A Zn_Ca center in Ca5O6Zn (space group #12) (4g site at (0, 0.34, 0), under growth conditions most favorable to the defect) was studied in r²SCAN with HSE06 band edges (remark: further charges may be stable), where its formation energy with Fermi level at valence band top (charge +1) equals -0.69 eV and its formation energy with Fermi level at valence band top (charge 0) equals 0.28 eV. Within DFT-PBEsol, Cu4HfRh4Zn4Zr3 (space group #23) is found to have a formation energy of -0.43 eV/atom. CrCuTi2 (space group #123) was studied in DFT (r2SCAN), where its colour CIELAB (L*) equals 77, its colour CIELAB (a*) equals 1, its colour CIELAB (b*) equals 3 and its colour CIELAB (C*) equals 3. F8NaPu2 (space group #2) was studied in hybrid DFT (HSE06), where its calculated band gap equals 0.26 eV. Ca3LiMg5P5S (space group #156) was studied in DFT (r2SCAN), where its calculated Kane energy of the transition across the least direct gap equals 0.06 eV. Within r²SCAN+rVV10, C8H20Cl4N2Pb (space group #14) is found to have an electrons per atom (filled shells, N 2p) of 4.0, a band centre from the valence band top (filled shells, N 2p) of -8.24 eV, an electrons per atom (filled shells, H 1s) of 0.7, a band centre from the valence band top (filled shells, H 1s) of -6.13 eV, an electrons per atom (filled shells, Pb 6s) of 2.0 and a band centre from the valence band top (filled shells, Pb 6s) of -6.20 eV. Au6MgSn (space group #123) was studied in DFT (r2SCAN), where its resistivity times mean free path along worst axis equals 12.4 ×10⁻¹⁶ Ω m². Within LMBJ, CdP3SbSi2Zn (space group #1) (pressure: 8 GPa) is found to have a calculated band gap of 1.46 eV. Within dielectric-dependent PBE0, a-Y0.8Ba0.2O1.4/4H-SiC (remark: a learned potential made the glass) is found to have a calculated insulator gap of 5.298 eV. AcOPb (space group #129) was studied in hybrid DFT (HSE06), where its calculated band gap equals 0.00 eV. Sc3YZn4 (space group #123) was studied in DFT (r2SCAN), where its shear modulus equals 45.8 GPa, its Young's modulus equals 115 GPa, its Poisson ratio equals 0.25, its density equals 5.16 g/cm³, its hydrostatic bulk modulus equals 77.2 GPa and its universal anisotropy index equals 0.97. In4Pd3Pt (space group #146) was studied in DFT (r2SCAN), where its colour CIELAB (L*) equals 82, its colour CIELAB (a*) equals -2, its colour CIELAB (b*) equals 6 and its colour CIELAB (C*) equals 6. Within LAK, Au2Ga2In (space group #194) ([0001] axis strained uniaxially by +2%) is found to have a density of states within about 0.2 eV of the Fermi level of 0.292 states/eV per atom. A (001) slab of MgMo2Si2 (space group #127) (terminated by MgSi2 over 2 Mo) was studied in DFT (r2SCAN), where its work function equals 4.52 eV. Within hybrid DFT (HSE06), Bi3Eu2Na3Sr (space group #38) is found to have a calculated least direct gap of 0.82 eV. BaCaAlF7 (space group P2/c) was studied in DFT (r2SCAN), where its mean Bader charge (Ba) equals 1.76 e, its mean Bader charge (Ca) equals 1.70 e, its mean Bader charge (Al) equals 2.63 e and its mean Bader charge (F) equals -0.87 e. Within r²SCAN shifted to the HSE06 gap, O3Te (space group #33) is found to have a refractive index at 589 nm (along a) of 2.12, a refractive index at 589 nm (along b) of 2.08 and a refractive index at 589 nm (along c) of 2.06. In3OY6 (space group #36) was studied in DFT (r2SCAN), where its states at the Fermi level equals 0.51 per eV per atom. Within SevenNet-l3i5 (machine-learned potential), Ga2NiRuSc2 (space group #51) (1/1 SL) is found to have a bulk modulus of 119 GPa. Y3Au4Si4 (space group Immm) was studied in DFT (r2SCAN), where its magnetic moment equals 0.00 μB/atom. Bi2Sc6Si (space group #189) was studied in DFT (r2SCAN), where its unscreened plasma energy of free electrons equals 1.57 eV, its lowest plasmon equals 15.01 eV, its sunlight absorbed by an opaque piece equals 55 %, its daylight through a 10 nm film equals 35 %, its width of hyperbolic range equals 0.00 eV and its mean interband ε2 from 800 to 2500 nm equals 21. YScB4 (space group P6/mmm) was studied in DFT (r2SCAN), where its absorption of a small sphere in water (400 to 700 nm) equals 15 μm²/μm³ and its absorption of a small sphere in water (700 to 1350 nm) equals 14 μm²/μm³. B4Ni5Sr2 (space group #12) was studied in DFT (r2SCAN), where its colour CIELAB (L*) equals 77, its colour CIELAB (a*) equals 3, its colour CIELAB (b*) equals 6 and its colour CIELAB (C*) equals 6. Hf5BN4 (space group I4/m) was studied in DFT (r2SCAN), where its states at Fermi level with spin-orbit coupling equals 0.23 per eV per atom and its cohesive energy with spin-orbit coupling equals 7.26 eV/atom. Within hybrid DFT (HSE06), Cd2MgTe4Zn (space group #82) is found to have a calculated least direct gap of 2.14 eV and a calculated band gap with spin-orbit coupling of 1.85 eV. HfInNTi (space group #164) was studied in DFT (r2SCAN), where its mean interband ε2 from 800 to 2500 nm equals 30. Ca2CuO6W (space group #14) was studied in DFT (r2SCAN), where its energy above hull equals 50 meV/atom, its cohesive energy equals 5.81 eV/atom, its density equals 6.07 g/cm³ and its formation energy with spin-orbit coupling equals -2.496 eV/atom. NiO6V2 (space group #12) was studied in r²SCAN+U+rVV10, where its volume equals 10.7 Å³/atom. When NiO6V2 (P-1) is measured, the volume is 10.88 Å³/atom (diffraction). Co on Mg's site in high-pressure clinoenstatite (MgSiO3) (space group C2/c) (site 4e at 0 0.1 0.25) was studied in r²SCAN with HSE06 band edges, where its transition level below conduction band (+2/+1) equals 6.59 eV, its transition level above valence band (+1/0) equals 2.05 eV, its transition level below conduction band (+1/0) equals 4.59 eV, its transition level above valence band (0/-1) equals 5.59 eV and its transition level below conduction band (0/-1) equals 1.05 eV. AcO8P2Tl (space group #148) was studied in DFT (r2SCAN), where its energy above hull equals 32 meV/atom, its cohesive energy equals 5.44 eV/atom, its density equals 6.83 g/cm³ and its formation energy with spin-orbit coupling equals -2.504 eV/atom. NbPd12Sb2Zr (space group #139) (uniaxially strained by +1.6% along [100], zero transverse strain) was studied in DFT (r2SCAN), where its density of states within about 0.4 eV of the Fermi level equals 0.466 states/eV per atom, its energy relative to the unstrained cell equals 2.777 meV/atom and its uniaxial stress, positive in tension equals 3.433 GPa. CdCuS2Tl (space group #13) was studied in PET-MAD-S 1.6 (machine-learned potential), where its bulk modulus equals 26 GPa.